Computed values

hexagonal strontium gallium nitride Sr$_6$GaN$_5$ [P6$_3$/mcm, no. 193] by r2SCAN → mean atomic volume V$_{at}$ (T = 300 K) 21.14 Å^3/atom, density at 300 K 4.36 g/cm^3, static bulk modulus 66 GPa, bulk modulus K at T = 0 K 65 GPa, bulk modulus K at T = 300 K 63 GPa, heat capacity at constant pressure (T = 300 K) 268 J/(mol K); vs lab value: volume = 20.85 Å³/atom (173 K, diffraction)
Ag4(SO4)Te [P213] by r2SCAN → mean atomic volume V$_{at}$ (T = 300 K) 16.98 Å^3/atom, density at 300 K 6.41 g/cm^3, static bulk modulus 44 GPa, bulk modulus K at T = 0 K 43 GPa, bulk modulus K at T = 300 K 40 GPa, heat capacity at constant pressure (T = 300 K) 204 J/(mol K)
perovskite InLaO$_3$ by r2SCAN → mean atomic volume V$_{at}$ (T = 300 K) 14.22 Å^3/atom, density at 300 K 7.05 g/cm^3, static bulk modulus 158 GPa, bulk modulus K at T = 0 K 155 GPa, bulk modulus K at T = 300 K 152 GPa, heat capacity at constant pressure (T = 300 K) 105.5 J/(mol K); vs lab value: volume = 13.97 Å³/atom (295 K, diffraction)
cubic zirconium boride ZrB$_{12}$ [Fm$\bar{3}$m, no. 225] by r2SCAN → mean atomic volume V$_{at}$ (T = 300 K) 7.88 Å^3/atom, density at 300 K 3.58 g/cm^3, static bulk modulus 239 GPa, bulk modulus K at T = 0 K 231 GPa, bulk modulus K at T = 300 K 229 GPa, heat capacity at constant pressure (T = 300 K) 169 J/(mol K); vs lab value: volume = 7.82 Å³/atom (293 K, diffraction), density = 3.63 g/cm³ (cubic, from X-rays), bulk modulus = 234 GPa (from elastic constants measured at low temperature), heat capacity = 116 J/(mol K) (UB12 type)
BaRh2P2 [I4/mmm] by r2SCAN → mean atomic volume V$_{at}$ (T = 300 K) 20.11 Å^3/atom, density at 300 K 6.69 g/cm^3, static bulk modulus 89 GPa, bulk modulus K at T = 0 K 87 GPa, bulk modulus K at T = 300 K 83 GPa, heat capacity at constant pressure (T = 300 K) 119.5 J/(mol K)
Cr3Ga [Pm-3n] by r2SCAN → mean atomic volume V$_{at}$ (T = 300 K) 14.55 Å^3/atom, density at 300 K 6.44 g/cm^3, static bulk modulus 91 GPa, bulk modulus K at T = 0 K 90 GPa, bulk modulus K at T = 300 K 87 GPa, heat capacity at constant pressure (T = 300 K) 96.0 J/(mol K); vs lab value: volume = 12.58 Å³/atom (diffraction)
hexagonal intermetallic LaRhIn [P$\bar{6}$2m, no. 189] by r2SCAN → mean atomic volume V$_{at}$ (T = 300 K) 23.56 Å^3/atom, density at 300 K 8.38 g/cm^3, static bulk modulus 90 GPa, bulk modulus K at T = 0 K 89 GPa, bulk modulus K at T = 300 K 85 GPa, heat capacity at constant pressure (T = 300 K) 77.1 J/(mol K)
orthorhombic calcium scandium oxide CaSc$_2$O$_4$ [Pnma, no. 62] by r2SCAN → mean atomic volume V$_{at}$ (T = 300 K) 11.89 Å^3/atom, density at 300 K 3.87 g/cm^3, static bulk modulus 156 GPa, bulk modulus K at T = 0 K 152 GPa, bulk modulus K at T = 300 K 150 GPa, heat capacity at constant pressure (T = 300 K) 140.0 J/(mol K); vs lab value: volume = 11.80 Å³/atom (diffraction), density = 3.89 g/cm³